HSE06 + SOC gives electrons as charge carriers in ThRhSb in F-43m, cubic a Seebeck coefficient S at T = 300 K and doping concentration 1e+18 cm⁻³ of -532 μV K⁻¹, a Seebeck coefficient S at T = 300 K and doping concentration 1e+19 cm⁻³ of -336 μV K⁻¹, a Seebeck coefficient S at T = 300 K and doping concentration 1e+20 cm⁻³ of -156 μV K⁻¹ and a Seebeck coefficient S at T = 300 K and doping concentration 1e+21 cm⁻³ of -49 μV K⁻¹.

DFT (r2SCAN) gives LuCu2ScO2Se2 in P4mm an electron effective mass mn* (density of states) of 3.5 m_e, an effective density of states for electrons at T = 300 K of 1.6e+20 per cm³, a spacing of the two lowest CBs of 0.69 eV, an effective mass (holes) of 0.79 m_e, an effective hole mass for density of states calculations of 3.7 m_e and a Nv at 300 K of 1.8e+20 per cm³.

r2SCAN+rVV10 gives EuAl2Se2S2 in Cccm, orthorhombic an unsigned quadrupole coupling constant (QCC) of S of 7.79 MHz and a highest pure quadrupole resonance frequency of sulfur of 4.23 MHz.

DFT (r2SCAN) predicts that Ir5Ni in Cmmm has a density ρ of 20.47 g/cm³, a mean nearest-neighbour distance of 2.664 Å, an a-axis lattice constant of 3.815 Å, a lattice parameter b of 11.45 Å, a lattice constant c of 3.789 Å and an average Ni-site bond length (12 nearest neighbors) of 2.692 Å.

hybrid DFT (HSE06) gives LaSnN in P4/nmm, tetragonal a formation energy from the elements of -0.61 eV atom⁻¹.

DFT (r2SCAN) predicts that NaBa3OsO6 in R-3c, rhombohedral has an average osmium spin moment with its induced spin polarisation included of 3 Bohr magnetons.

r2SCAN + SOC predicts that RhSbS4 in C2/m, monoclinic (remark: The undoped crystal's own electrons and holes change the coefficient by 10 μV/K or more up to 10¹⁸ per cm³ at 900 K, and the second set's often at heavier doping and lower temperature too. Those values hang on the gap, and on giving electrons and holes the same relaxation time. r2SCAN usually makes a gap too narrow. HSE06 gives these bands a gap of 1.69 eV) has a Seebeck coefficient S of the undoped material in its most conductive direction at 600 K of 609 μV K⁻¹, a Seebeck coefficient S of the undoped material in its most conductive direction at 900 K of 444 μV K⁻¹, a zero-doping Seebeck coefficient at 900 K in the second most conductive principal direction of -317 μV K⁻¹, a thermopower S at 600 K (undoped, direction of third-highest electrical conductivity) of 402 μV K⁻¹ and a thermopower S at 900 K (undoped, direction of third-highest electrical conductivity) of 487 μV K⁻¹.

DFT (r2SCAN) predicts that a HgZn2Si3As6(012) slab in C2, monoclinic has a specific surface energy of 0.71 J m-2.

DFT (r2SCAN) predicts that RbLaP4O12 in P21, monoclinic has a formation energy relative to the convex hull of 0.0 meV per atom, an E_coh of 5.57 eV atom⁻¹ and a density ρ of 3.46 g/cm³.

DFT (r2SCAN) predicts that silver hexafluorogermanate (Ag2GeF6) in P21/c, monoclinic has a dimensionless Fröhlich coupling strength for electrons of 3.98, an electron polaron binding energy Ep of 139 meV, a conduction-band polaron mass of 1.3 m_e, a valence-band Fröhlich constant of 19.7 and an average LO phonon energy of 33 meV.

r2SCAN+rVV10 predicts that L12 ThRh3(110) grown on cubic BaO(100), coincidence cell 2 (remark: this method failed a lab check: work of separation) has a W_sep of 1.75 J m-2.

r2SCAN+rVV10 gives lanthanum monoiodide (LaI) in P63/mmc, hexagonal a bulk modulus B0 of 48 GPa.

r2SCAN with HSE06 band edges predicts that a vanadium substitutional on Zn in calcium zinc oxysulfide (CaZnOS) in P63mc, hexagonal (remark: further charges may be stable) has a 0–0 transition energy for hole capture starting from charge state 0 of 2.64 eV.

DFT (r2SCAN) predicts that CaRh2In5 in Immm has a wavelength of the reflectance dip of 410 nm and a reflectance at the dip of 43 %.

hybrid DFT (HSE06) gives Ga8Ge2As8H9Cl8F in P3m1 a calculated band gap of 1.56 eV.

HSE06+D3 gives hexagonal pentatitanium trisilicide a shear modulus (isotropic average) of 125 GPa, an isotropic Young's modulus of 304 GPa, an isotropic Poisson's ratio of 0.211, a C11 of 359 GPa, a C12 of 136 GPa and a C13 of 60.3 GPa. In the lab, Ti5Si3 (P63/mcm) shows a shear modulus of 96 GPa (single crystal, Hill average of elastic constants measured by resonance), a Young's modulus of 268 GPa (nanoindentation), a Poisson's ratio of 0.22 (hexagonal D88 (Mn5Si3 type), single crystal, derived from measured single-crystal elastic constants), a C11 of 285 GPa (hexagonal Ti5Si3, 298 K), a C12 of 106 GPa (single crystal, rectangular parallelepiped resonance) and a C13 of 53 GPa.

DFT (r2SCAN) gives Rh4Al in I4/m, tetragonal a formation energy from the elements of -0.41 eV atom⁻¹.

DFT (PBEsol) gives Rb2MnI4 in I4/mmm, tetragonal (-2.25% biaxial strain in the (001) plane, other dimensions held) a calculated band gap of 1.63 eV.

hybrid DFT (HSE06) predicts that weberite Na2NiCrF7 has a formation energy from the elements of -2.87 eV atom⁻¹.

DFT (r2SCAN) predicts that LaIrAsO in P4/nmm, tetragonal has a rigidity modulus of 59.6 GPa, a modulus of elasticity of 152 GPa, a Poisson coefficient of 0.27, a density ρ of 9.65 g/cm³, a hydrostatic bulk modulus of 106 GPa and a universal anisotropy index (5G_V/GR + KV/KR − 6) of 0.61.

r2SCAN+rVV10 predicts that C12H24AgI3S6 in C2/m has an Ag-site Vzz of 6.01 ×10²¹ V/m² and an electric field gradient asymmetry η at the silver nucleus of 0.12.

DFT (r2SCAN) gives Cu2AgAu3 in P4/mmm a mean Bader basin volume V_Bader of Cu of 10.9 Å³, a mean Bader basin volume V_Bader of Ag of 15.8 Å³ and a mean Bader basin volume V_Bader of Au of 18.4 Å³.

DFT (r2SCAN) predicts that Ti4Fe2O in Fd-3m has an optical absorption per unit volume of a small spherical particle in water between 400 and 700 nm of 11 μm²/μm³ and an optical absorption per unit volume of a small spherical particle in water between 700 and 1350 nm of 4.1 μm²/μm³.

DFT-LDA gives Pt2NiPdGe2 in P-4m2, tetragonal (remark: doubtful: it includes the strain energy of another functional's geometry) a formation energy from the elements of -0.40 eV atom⁻¹.